compound	space group	system	theory	result	expt.
Mg<sub>2</sub>ZnO<sub>3</sub>	Cmmm, no. 65	-	DFT-HSE06	lattice parameter a 4.229 Å; b-axis length 12.69 Å; c 4.226 Å; mass per unit volume 4.745 g/cc; avg. NN distance r<sub>NN</sub> 2.105 Å; minimum interatomic distance 2.088 Å	-
EuPd2Si2	I4/mmm	-	revPBE	lattice parameter a 4.270 Å; c 10.055 Å	a = 4.16 Å (50 K)
orthorhombic CaGeO<sub>3</sub> perovskite	-	-	HSEsol	lattice parameter a 5.241 Å; b-axis length 7.381 Å; c 5.212 Å	a = 5.27 Å (single crystal, 295 K, single-crystal XRD, on the paper's own axes)
Ba<sub>3</sub>NiO<sub>4</sub>	R-3c, no. 167	rhodium substitutional on nickel (Rh<sub>Ni</sub>), site fraction 1/4	DFT-r2SCAN	lattice parameter a 7.858 Å; c 16.67 Å; mean distance between the dopant and its 3 nearest neighbours 1.926 Å; volume change per atom 0.759 %	-
LaAgCuZn<sub>3</sub>	P-6m2, no. 187	-	DFT-r2SCAN	lattice parameter a 5.375 Å; c 4.330 Å; mass per unit volume 7.762 g/cc; avg. NN distance r<sub>NN</sub> 2.705 Å	-
β-WB	Cmcm, no. 63	-	DFT-r2SCAN	lattice parameter a 3.161 Å; b-axis length 8.450 Å; c 3.098 Å; mass per unit volume 15.62 g/cc; avg. NN distance r<sub>NN</sub> 2.094 Å; minimum interatomic distance 1.865 Å	a = 3.135, b = 8.454, c = 3.066 Å (on the paper's own axes), density 16 g/cm³ (β)
MgZn2Se2Te	Cm	-	DFT-HSE06	lattice parameter a 7.245 Å; b-axis length 4.186 Å; c 10.40 Å; mass per unit volume 4.640 g/cc; avg. NN distance r<sub>NN</sub> 2.535 Å; mean interatomic distance between zinc and its 4 nearest neighbouring atoms 2.538 Å	-
Ba<sub>2</sub>ZnAs<sub>2</sub>	Ibam, no. 72	-	DFT-HSE06	lattice parameter a 6.926 Å; b-axis length 13.49 Å; c 6.587 Å; mass per unit volume 5.287 g/cc; avg. NN distance r<sub>NN</sub> 2.865 Å; mean interatomic distance between arsenic and its 2 nearest neighbouring atoms 2.602 Å	a = 6.878, b = 13.399, c = 6.541 Å (200 K, diffraction, on the paper's own axes)
baddeleyite-type TiO<sub>2</sub>	P2<sub>1</sub>/c, no. 14	-	DFT-r2SCAN	lattice parameter a 4.804 Å; b-axis length 4.866 Å; c 5.041 Å; interaxial angle β in the conventional cell 99.87 deg	-
Mg<sub>2</sub>TiIr<sub>5</sub>B<sub>2</sub>	P4/mbm, no. 127	zirconium substitutional on titanium (Zr<sub>Ti</sub>), site fraction 1/4	DFT-r2SCAN	lattice parameter a 9.507 Å; c 2.960 Å; mean distance between the dopant and its 8 nearest neighbours 2.682 Å; volume change per atom 1.504 %	-
MgCdHg<sub>2</sub>Se<sub>4</sub>	I-42m, no. 121	-	DFT-HSE06	lattice parameter a 6.126 Å; c 12.17 Å; mass per unit volume 6.210 g/cc; avg. NN distance r<sub>NN</sub> 2.615 Å; shortest Mg–neighbor distance in the first coordination shell 2.584 Å; longest Mg bond length in the first coordination shell 2.584 Å	-
Rh<sub>7</sub>Pd	Fm-3m, no. 225	-	DFT-r2SCAN	lattice parameter a 7.635 Å	-
K<sub>2</sub>PbSeTe	P-1, no. 2	-	DFT-HSE06	lattice parameter a 9.460 Å; b-axis length 4.577 Å; c 9.918 Å	-
Mg<sub>2</sub>SnSiN<sub>4</sub>	I-4, no. 82	-1% [001] uniaxial strain	DFT-PBEsol	lattice parameter a 4.730 Å; c 8.710 Å; mass per unit volume 4.285 g/cc; avg. NN distance r<sub>NN</sub> 1.884 Å; shortest Mg–neighbor distance in the first coordination shell 2.073 Å; longest Mg bond length in the first coordination shell 2.117 Å	-
chalcopyrite MgGeP<sub>2</sub>	-	-	DFT-r2SCAN	lattice parameter a 5.757 Å; c 10.62 Å; mass per unit volume 3.000 g/cc; avg. NN distance r<sub>NN</sub> 2.382 Å; mean interatomic distance between phosphorus and its 4 nearest neighbouring atoms 2.434 Å	MgGeP2 (sphalerite, F-43m): density 2.92 g/cm³ (298 K, X-ray)
Mg5Pt20Zn14Sn	I4/m	-	DFT-r2SCAN	lattice parameter a 9.091 Å; c 14.16 Å	-
BaPtGe<sub>3</sub>	I4mm, no. 107	-	DFT-r2SCAN	lattice parameter a 4.598 Å; c 10.25 Å; mass per unit volume 8.438 g/cc; avg. NN distance r<sub>NN</sub> 2.717 Å	a = 4.564, c = 10.234 Å (293 K, diffraction)
Mo<sub>5</sub>Ge<sub>3</sub>	C2/c, no. 15	zinc substitutional on germanium (Zn<sub>Ge</sub>) (next to 10 Mo), site fraction 1/12	DFT-r2SCAN	lattice parameter a 11.02 Å; b-axis length 9.843 Å; c 4.957 Å; mean distance between the dopant and its 10 nearest neighbours 2.699 Å; volume change per atom -0.107 %	-
Al<sub>2</sub>PAs	P3m1, no. 156	pressure: 2 GPa	DFT-r2SCAN	lattice parameter a 3.902 Å; c 6.417 Å; mass per unit volume 3.137 g/cc; avg. NN distance r<sub>NN</sub> 2.377 Å; shortest Al–neighbor distance in the first coordination shell 2.361 Å; longest Al bond length in the first coordination shell 2.442 Å	-
CuNb<sub>2</sub>Se<sub>6</sub>	C2/m, no. 12	-	r²SCAN+rVV10	lattice parameter a 12.67 Å; b-axis length 3.391 Å; c 10.53 Å; mass per unit volume 6.025 g/cc; avg. NN distance r<sub>NN</sub> 2.492 Å; interaxial angle β in the conventional cell 118.3 deg	-
Ag2Al2S2TeSe	P1	P1 order with 67% unlike pairs	DFT-HSE06	lattice parameter a 5.922 Å; b-axis length 6.048 Å; c 6.766 Å; mass per unit volume 4.606 g/cc; avg. NN distance r<sub>NN</sub> 2.401 Å	-
NaIn<sub>2</sub>GaI<sub>4</sub>	P2/m, no. 10	-	DFT-PBEsol	lattice parameter a 8.059 Å; b-axis length 4.647 Å; c 8.197 Å	-
NaCaYF<sub>6</sub>	P3, no. 143	-	DFT-PBEsol	lattice parameter a 5.957 Å; c 3.527 Å; mass per unit volume 4.075 g/cc; avg. NN distance r<sub>NN</sub> 2.291 Å	-
MgCd<sub>2</sub>Zn<sub>2</sub>O<sub>5</sub>	R3m, no. 160	+2% isotropic strain within the (10-10) plane	DFT-HSE06	lattice parameter a 3.308 Å; c 42.75 Å; mass per unit volume 5.541 g/cc; avg. NN distance r<sub>NN</sub> 2.020 Å; shortest Cd–neighbor distance in the first coordination shell 2.162 Å; longest Cd bond length in the first coordination shell 2.214 Å	-